DFT results

| Crystal | Space group | Case | Functional | Calculated bandgap energy [eV] | expt. |
|---|---|---|---|---|---|
| Na₁₂Sr₂Ca(CN₂)₉ | P3̄m1 | - | HSE06 | 4.36 | - |
| Cu4Zn | Immm | no spin | r2SCAN | 0.00 | - |
| HfZr₂TiN₄ | P6̄m2 | - | HSE06 | 0.00 | - |
| RuAl₂ | Fddd | +0.75% uniaxial strain along [010] | GW (G0W0 from HSE06) | 1.11 | unstrained RuAl2 (Fddd): band gap = 0.3 eV (polycrystal, 95% dense, Arrhenius fit of resistivity above 500 K) |
| In₇PAs₆ | R3m | - | HISS | 0.79 | - |
| TaNbAsP | Pm | 2 + 2 superlattice | HSE06 | 0.00 | - |
| In4Al3N6Sb | R3m | - | SOGGA | 0.00 | - |
| Rb2NpNb3O12 | R-3m | - | r2SCAN | 0.98 | - |
| AlB₂P₂As | I4̄m2 | -1% biaxial strain in the (001) plane | SCAN | 0.77 | - |
| ZrSi₂C₃ | I4̄m2 | - | PBEsol | 0.20 | - |
| NaBa₂IO₆ | Fm3̄m | - | HSE06 | 4.39 | - |
| Ti₃Pt₃Pb₂Si | P3m1 | on the lattice of Ti3Pt3Ge2Si | SCAN+rVV10 | 1.13 | - |
| Na₅AcO₄ | C2/m | - | HSE06 | 3.53 | - |
| WAlN2 | P3m1 | (11-20) surface, 6.0 Å film | HSE06 | 0.47 | - |
| SrHgCu₂As₂ | P3̄m1 | - | r2SCAN | 0.00 | - |
| layered perovskite Sr₂Nb₂O₇ | Cmc2₁ | - | LDA | 2.67 | band gap = 3.9 eV (layered perovskite) |